Simulation summary

* Bi1 Cd2 O6 Sb1 [R-3, #148]: LDA lowest zone-center optical phonon frequency (negative if imaginary) 70.90 cm^-1
* AgCu8 [I4/mmm], +1.6% biaxial strain in the (001) plane: r²SCAN lowest zone-center optical phonon frequency (negative if imaginary) 64.38 cm^-1
* 2H-TaSe2 [P63/mmc]: r2SCAN+D3(BJ) lowest zone-center optical phonon frequency (negative if imaginary) 17.68 cm^-1
* ordered CdSe0.6Te0.4 [R3m, #160], +0.75% axial strain in the [0001] direction: r²SCAN lowest zone-center optical phonon frequency (negative if imaginary) 21.36 cm^-1
* Zn4SeSPo2 [I-4], +2% uniaxial strain along [110]: r²SCAN lowest zone-center optical phonon frequency (negative if imaginary) 52.95 cm^-1
* cobalt digermanide [Cmce, #64], -1.5% isotropic strain within the (001) plane: r²SCAN lowest zone-center optical phonon frequency (negative if imaginary) 120.8 cm^-1
* Bi2 Na1 O6 Sc1 [R3, #146], +3% isotropic strain within the (0001) plane: PBEsol lowest zone-center optical phonon frequency (negative if imaginary) 105.9 cm^-1
* ordered Cd0.2Hg0.8Se0.8Te0.2 [Imm2, #44]: Stillinger-Weber (force field) lowest zone-center optical phonon frequency (negative if imaginary) 35.09 cm^-1
* BeCuP [R-3m]: PET-OMAD-S (machine-learned potential) lowest zone-center optical phonon frequency (negative if imaginary) 43.92 cm^-1, κl,avg (300 K) 3.396 W/m·K, lattice contribution to the thermal conductivity normal to the c axis at 300 K 3.711 W/m·K, c-axis lattice thermal conductivity at 300 K 2.767 W/m·K, orientation-averaged phonon thermal conductivity at 300 K for isotopically pure material 3.408 W/m·K
* Ba2CoAuN [P4/mmm]: PBEsol lowest zone-center optical phonon frequency (negative if imaginary) 33.98 cm^-1
* ordered Ba0.5Sr0.25Ca0.25 [F-43m, #216]: PBEsol lowest zone-center optical phonon frequency (negative if imaginary) 66.38 cm^-1
* Cd1 Pb3 S2 Se2 [R3m, #160], -3% axial strain in the [11-20] direction: PET-OMAD-S (machine-learned potential) lowest zone-center optical phonon frequency (negative if imaginary) 38.21 cm^-1
* beta-tungsten monoboride, -0.5% axial strain in the [001] direction: PET-MAD-S 1.6 (machine-learned potential) lowest zone-center optical phonon frequency (negative if imaginary) 147.6 cm^-1
* Fe2 Pd1 Pt1 [P4/mmm, #123]: HISS (remark: doubtful: it relaxed to a cell whose proportions differ from the given one's by over 8%) lowest zone-center optical phonon frequency (negative if imaginary) 133.1 cm^-1
* WMoIrCo [Pmmm]: PBEsol lowest zone-center optical phonon frequency (negative if imaginary) 126.7 cm^-1
* famatinite Cu3SbS4, -2% axial strain in the [100] direction: SevenNet-l3i5 (machine-learned potential) lowest zone-center optical phonon frequency (negative if imaginary) 58.73 cm^-1
* ordered Hg0.5Zn0.5Se0.5Te0.5 [R3m, #160]: SevenNet-l3i5+D3(BJ) (machine-learned potential) lowest zone-center optical phonon frequency (negative if imaginary) 17.20 cm^-1
* Al1 Ba1 Zn2 [R-3m, #166]: HSE06 lowest zone-center optical phonon frequency (negative if imaginary) 74.66 cm^-1
* Ti3GaC [Pm-3m]: PET-OMat-S (machine-learned potential) lowest zone-center optical phonon frequency (negative if imaginary) 167.5 cm^-1
* Br2 H1 La1 [R3m, #160]: rVV10 lowest zone-center optical phonon frequency (negative if imaginary) 92.87 cm^-1
* rhombohedral aluminum carbide, -2% isotropic strain within the (10-10) plane: PBEsol lowest zone-center optical phonon frequency (negative if imaginary) 165.2 cm^-1, κl,avg (300 K) 28.98 W/m·K, lattice contribution to the thermal conductivity normal to the c axis at 300 K 29.79 W/m·K, c-axis lattice thermal conductivity at 300 K 27.36 W/m·K, orientation-averaged phonon thermal conductivity at 300 K for isotopically pure material 29.03 W/m·K
* Cu1 Ta1 [Cmcm, #63]: PBEsol lowest zone-center optical phonon frequency (negative if imaginary) 93.81 cm^-1, electron-phonon coupling constant λ 0.753, 300 K electron mean free path 3.062 nm
* tungsten [Pm-3n, #223], -2.4% isotropic strain within the (110) plane: HSE06 lowest zone-center optical phonon frequency (negative if imaginary) 102.3 cm^-1
* K2Li2PtO4 [C2/m], +1% uniaxial strain along [001], other dimensions held: r²SCAN lowest zone-center optical phonon frequency (negative if imaginary) 88.06 cm^-1
* ordered Ga0.6Al0.4P [Imm2, #44]: PBEsol lowest zone-center optical phonon frequency (negative if imaginary) 83.46 cm^-1, κl,avg (300 K) 38.19 W/m·K, orientation-averaged phonon thermal conductivity at 300 K for isotopically pure material 39.15 W/m·K
* Pt1 S3 Se3 Zr2 [P3m1, #156]: rVV10 lowest zone-center optical phonon frequency (negative if imaginary) 23.26 cm^-1
* rhombohedral barium titanate, -0.8% axial strain in the [1-100] direction: PBEsol lowest zone-center optical phonon frequency (negative if imaginary) 112.4 cm^-1, κl,avg (300 K) 5.756 W/m·K, lattice contribution to the thermal conductivity normal to the c axis at 300 K 6.038 W/m·K, c-axis lattice thermal conductivity at 300 K 5.192 W/m·K, orientation-averaged phonon thermal conductivity at 300 K for isotopically pure material 5.777 W/m·K [measured: unstrained BaTiO3 (P4mm): thermal conductivity 6.2 W/(m K) (300 K), thermal conductivity 3.9 W/(m K) (single crystal, in the basal plane, 295 K, frequency-domain thermoreflectance), thermal conductivity 2.7 W/(m K) (single crystal, along c, 295 K, scanning thermal microscopy)]
* KGaC2O6 [R-3]: PBEsol lowest zone-center optical phonon frequency (negative if imaginary) 115.5 cm^-1, average high-frequency dielectric constant 2.798, static refractive index n(0) averaged over directions 1.673, signed birefringence (nε − nω) -0.245
* Au2 La1 Rh1 [I4/mmm, #139]: PET-OMat-S (machine-learned potential) lowest zone-center optical phonon frequency (negative if imaginary) 60.86 cm^-1
* scandium niobate [C2/m, #12], +0.8% isotropic strain within the (001) plane: r²SCAN lowest zone-center optical phonon frequency (negative if imaginary) 67.94 cm^-1
* Ca2ZnC3N6 [C2/m], at 16 GPa: HSE06 lowest zone-center optical phonon frequency (negative if imaginary) 54.07 cm^-1
* Ca2 I1 Sb1 [R-3m, #166]: PBEsol lowest zone-center optical phonon frequency (negative if imaginary) 51.88 cm^-1, average high-frequency dielectric constant 7.255, static refractive index n(0) averaged over directions 2.693